Crystal & Space group & System & experiment & Method & Result \\
\hline
BaPtSb & No. 187 & element: Pt & - & PBEsol, harmonic & PBEsol first phonon gap edge ratio (upper/lower, 1 if gapless) 1.42; phonon zero-point energy (ZPE) with the PBEsol functional 17.1 meV/atom; vibrational entropy at 298 K (PBEsol) 146.7 J/(mol K); PBEsol harmonic phonon heat capacity CV at 298 K 73.2 J/(mol K); PBEsol platinum phonon band center 80 cm⁻¹; single-axis r.m.s. vibration amplitude of platinum at 298 K calculated with the PBEsol functional 0.111 Å \\
NaLaS4 & P4/nbm & element: Na & - & PBEsol, harmonic, at constant volume & PBEsol harmonic phonon heat capacity CV at 298 K 137.4 J/(mol K) \\
rock-salt NaF & Fm-3m & - & linear thermal expansion coefficient = 36 10⁻⁶/K (293 K), Grüneisen parameter = 1.57 (expansion), heat capacity = 47 J/(mol K) (298 K), standard entropy = 51.5 J/(mol K) (villiaumite, 298 K) & PBEsol & average linear thermal expansion coefficient at 300 K 32.05 10⁻⁶/K; average Grüneisen parameter at 300 K 1.566; constant-pressure heat capacity (Cp) at 300 K 47.30 J/(mol K); absolute entropy at 298.15 K 51.64 J/(mol K) \\
LiBeAs & No. 129 & - & - & PET-OMAD-S (machine-learned potential) & absolute entropy at 298.15 K 68.04 J/(mol K) \\
gamma-MoC & No. 187 & under an applied pressure of 10 GPa & MoC (hexagonal) at ambient pressure: linear thermal expansion coefficient = 5.76 10⁻⁶/K; MoC (phase not stated) at ambient pressure: linear thermal expansion coefficient = 5.95 10⁻⁶/K (273 to 1073 K), linear thermal expansion coefficient = 5.67 10⁻⁶/K (298 to 1273 K), heat capacity = 30.88 J/(mol K) (298.15 K) & PBEsol & lowest ω_opt(Γ) (< 0 if imaginary) 579.5 cm⁻¹; average linear thermal expansion coefficient at 300 K 3.235 10⁻⁶/K; α⊥c(300 K) 3.356 10⁻⁶/K; linear expansion coefficient α∥c at 300 K 2.993 10⁻⁶/K; average Grüneisen parameter at 300 K 1.417; constant-pressure heat capacity (Cp) at 300 K 33.88 J/(mol K) \\
beta-MgCl₂ & No. 164 & - & MgCl2 (R-3m): melting point = 718 °C & PET-MAD corrected by r2SCAN+rVV10, by thermodynamic integration & enthalpy of fusion from a DFT-corrected potential 45.6 kJ/mol; ΔV/V on melting (DFT-corrected MLIP) 22.3 %; m.p. 1057 K \\
Cs₂PoBr₆ & No. 225 & element: Cs & - & PBEsol, harmonic & PBEsol first phonon gap edge ratio (upper/lower, 1 if gapless) 1.22; phonon zero-point energy (ZPE) with the PBEsol functional 13.9 meV/atom; vibrational entropy at 298 K (PBEsol) 506.7 J/(mol K); PBEsol harmonic phonon heat capacity CV at 298 K 220.5 J/(mol K); PBEsol cesium phonon band center 38 cm⁻¹; single-axis r.m.s. vibration amplitude of cesium at 298 K calculated with the PBEsol functional 0.228 Å \\
LaYNb2O8 & C2 & - & - & PET-OMAD-S (machine-learned potential) & average linear thermal expansion coefficient at 300 K 11.75 10⁻⁶/K; average Grüneisen parameter at 300 K 1.803; constant-pressure heat capacity (Cp) at 300 K 239.8 J/(mol K); absolute entropy at 298.15 K 248.0 J/(mol K) \\
TaMo₃ & No. 65 & - & - & PBEsol & lowest ω_opt(Γ) (< 0 if imaginary) 97.16 cm⁻¹; average linear thermal expansion coefficient at 300 K 5.064 10⁻⁶/K; average Grüneisen parameter at 300 K 1.610; constant-pressure heat capacity (Cp) at 300 K 95.28 J/(mol K); absolute entropy at 298.15 K 119.80 J/(mol K) \\
PtCu₃ & No. 221 & under an applied pressure of 3 GPa & - & PET-OMAD-S (machine-learned potential) & lowest ω_opt(Γ) (< 0 if imaginary) 137.6 cm⁻¹; average linear thermal expansion coefficient at 300 K 11.61 10⁻⁶/K; average Grüneisen parameter at 300 K 2.066; constant-pressure heat capacity (Cp) at 300 K 96.52 J/(mol K); absolute entropy at 298.15 K 135.92 J/(mol K) \\
CsCl-type ZrOs & - & - & - & PET-OMAD-S (machine-learned potential) & average linear thermal expansion coefficient at 300 K 6.394 10⁻⁶/K; average Grüneisen parameter at 300 K 1.722; constant-pressure heat capacity (Cp) at 300 K 47.72 J/(mol K); absolute entropy at 298.15 K 66.44 J/(mol K) \\
scheelite-type BaWO₄ & No. 88 & - & linear thermal expansion coefficient = 35.11 10⁻⁶/K (single crystal, along c, 303.15 to 1423.15 K, dilatometry), heat capacity = 133.8 J/(mol K) (298 K), standard entropy = 152 J/(mol K) (tetragonal) & PBEsol & lowest ω_opt(Γ) (< 0 if imaginary) 57.52 cm⁻¹; average linear thermal expansion coefficient at 300 K 11.97 10⁻⁶/K; average Grüneisen parameter at 300 K 1.142; constant-pressure heat capacity (Cp) at 300 K 118.20 J/(mol K); absolute entropy at 298.15 K 156.12 J/(mol K) \\
rock salt SnAs & - & - & - & PBEsol & average linear thermal expansion coefficient at 300 K 16.30 10⁻⁶/K; average Grüneisen parameter at 300 K 2.072; constant-pressure heat capacity (Cp) at 300 K 50.66 J/(mol K); absolute entropy at 298.15 K 84.66 J/(mol K) \\
TlYS₂ & No. 166 & - & - & PET-OMAD-S (machine-learned potential) & absolute entropy at 298.15 K 158.12 J/(mol K) \\
Hf6RuSn2 & P-62m & element: Sn & - & a learned potential, harmonic, at constant volume, on a structure that the potential relaxed and DFT didn't & constant-volume heat capacity CV at 298 K (MLIP, harmonic approximation) 217.8 J/(mol K) \\
Li₁₀Ca₂O₇ & No. 164 & - & - & PBEsol, quasi-harmonic to first order, at constant pressure & isobaric heat capacity Cp at 300 K (PBEsol) 365 J/(mol K) \\